We ran r2SCAN+rVV10 on 1T-ZrSe2 (P-3m1) and found that its elastic tensor component C11 is 118 GPa, its elastic tensor component C12 is 24.3 GPa, its elastic tensor component C13 is 9.0 GPa, its elastic tensor component C33 is 38.1 GPa, its elastic tensor component C44 is 11.4 GPa and its elastic tensor component C14 is -3.4 GPa. We ran RPA@r2SCAN on orthorhombic Mg2Al (Cmcm, orthorhombic) and found that its energy relative to the C2/c phase is -0.240 meV/atom. When a complex of a substitutional C atom and a substitutional Al atom in diamond cubic Si (Fd-3m, cubic) is calculated with HSE06 hybrid DFT, the total magnetization for charge state q = -1 is 0 Bohr magnetons. We ran r2SCAN meta-GGA on monoclinic Sr5PbO6 (C2/m, monoclinic) and found that its principal component of the electric field gradient at the lead site is 0.72 ×10²¹ V/m² and its Pb quadrupolar asymmetry parameter η_Q is 0.19. When monoclinic Sr2V2O7 (C2/m, monoclinic) is calculated with r2SCAN meta-GGA, the modulus of rigidity (G) is 22.8 GPa, the Young's modulus E is 61.3 GPa, the Poisson coefficient is 0.34, the calculated density is 3.57 g/cm3, the hydrostatic bulk modulus is 61.1 GPa and the universal anisotropy index (5G_V/G_R + K_V/K_R − 6) is 4.9. We ran r2SCAN meta-GGA on the (310) surface of BaReO3 (Pm-3m) and found that its surface energy per unit area is 1.4 J/m2. We ran r2SCAN meta-GGA on Ti5Si3 on Ge(110) and found that its interface energy per unit area is 1.14 J/m2. When free carriers (electrons) in tetragonal NbV3O10 (P-4m2, tetragonal) is calculated with HSE06 + spin-orbit coupling, the Seebeck coefficient at 900 K and a carrier concentration of 1e+18 cm⁻³ is -742 μV K⁻¹, the Seebeck coefficient at 900 K and a carrier concentration of 1e+19 cm⁻³ is -544 μV K⁻¹, the Seebeck coefficient at 900 K and a carrier concentration of 1e+20 cm⁻³ is -345 μV K⁻¹ and the Seebeck coefficient at 900 K and a carrier concentration of 1e+21 cm⁻³ is -149 μV K⁻¹. We ran GGA-PBEsol on orthorhombic Hf4Mn (Ibam, orthorhombic) and found that its V/N is 19 A^3/atom. We ran r2SCAN+U shifted to the HSE06 gap on hexagonal K2CrF6 (P6_3mc, hexagonal) and found that its index of refraction at 589 nm for light polarized perpendicular to the c-axis is 1.55 and its refractive index along the c axis at 589 nm is 1.54. We ran r2SCAN+rVV10 on the Pd (110)–ML MoTe2 interface and found that its unrelaxed work of separation W_sep is 1.703 J/m2, its monolayer–substrate separation is 2.224 angstrom and its work function Φ of the contact is 4.798 eV. When KErTe2 (10-14) (R-3m) on a SiO2 (101) (I-42d) substrate is calculated with r2SCAN+rVV10, the shortest interatomic distance across the interface is 2.24 angstrom. We ran HSE06 hybrid DFT on triclinic C26H30N2NiO4P2S4 (P-1, triclinic) and found that its calculated smallest direct band-gap energy E_g,dir is 3.45 eV. We ran DFT-LDA on rhombohedral LaAuO3 (R-3c, rhombohedral) and found that its calculated energy band gap is 0.0 eV. When tetragonal Pt7ZnGe2Bi2 (I4/mmm, tetragonal) is calculated with r2SCAN meta-GGA, the V/N is 19 A^3/atom. We ran OFR2 on CoNi2Si3 (P4/mmm) and found that its E_f is -0.3 eV per atom. When tetragonal Cs3PaTe8 (I-42m, tetragonal) is calculated with r2SCAN+rVV10, the VBM-referenced center of mass of the occupied Te 5s partial DOS is -10.72 eV, the number of 5p electrons per tellurium atom in filled states is 4.3 and the VBM-referenced center of mass of the occupied Te 5p partial DOS is -2.19 eV. We ran r2SCAN+rVV10 on orthorhombic BaCaMgSb2 (Cmc2_1, orthorhombic) and found that its elastic tensor component C11 is 83.4 GPa, its elastic tensor component C12 is 33.9 GPa, its elastic tensor component C13 is 21.0 GPa, its elastic tensor component C22 is 70.0 GPa, its elastic tensor component C23 is 14.6 GPa and its elastic tensor component C33 is 58.6 GPa. When a Hf vacancy in monoclinic Hf3O3N2 (Cm, monoclinic) (2a position with (x, y, z) = (0.06, 0, 0.69)) is calculated with r2SCAN with HSE06 band edges, the E(+1/+2) - E_VBM is 1.16 eV, the E_CBM - E(+1/+2) is 3.38 eV, the E(-4/-3) - E_VBM is 1.92 eV and the E_CBM - E(-4/-3) is 2.62 eV. We ran r2SCAN + spin-orbit coupling on monoclinic C12H24Br2CaN6O7 (C2, monoclinic) and found that its electronic band gap at the r2SCAN+SOC level is 4.90 eV. When tetragonal CoTa2O6 (P4_2/mnm, tetragonal) is calculated with GW (G0W0 from r2SCAN), the calculated smallest direct band-gap energy E_g,dir is 3.10 eV, the calculated band gap in the presence of spin-orbit coupling is 3.06 eV, the Z(VBM) is 0.67 and the quasiparticle renormalization factor Z at the CBM is 0.79. When it is measured, the band gap is 3.22 eV (trirutile, powder, UV-Vis diffuse reflectance). We ran r2SCAN+U on monoclinic Mg3FeO4 (C2/m, monoclinic) and found that its lowest zone-centre optical mode frequency is 142 cm⁻¹. When rhombohedral K3NaMgCl6 (R-3c, rhombohedral) is calculated with r2SCAN+rVV10, the density-of-states mass of conduction electrons is 0.43 mₑ, the effective density of states in the conduction band at 300 K is 7e+18 cm⁻³, the energy distance from the lowest conduction band to the next is 1.46 eV, the effective mass of a hole (m*_h) is 8.0 mₑ, the valence-band density-of-states effective mass is 20 mₑ and the N_V (300 K) is 2.2e+21 cm⁻³. We ran r2SCAN+rVV10 on amorphous B45Si32P23 oxide (remark: a learned potential made the glass; the cells have voids) and found that its harmonic specific heat at 500 K is 1.05 J/g·K and its harmonic specific heat at 600 K is 1.13 J/g·K.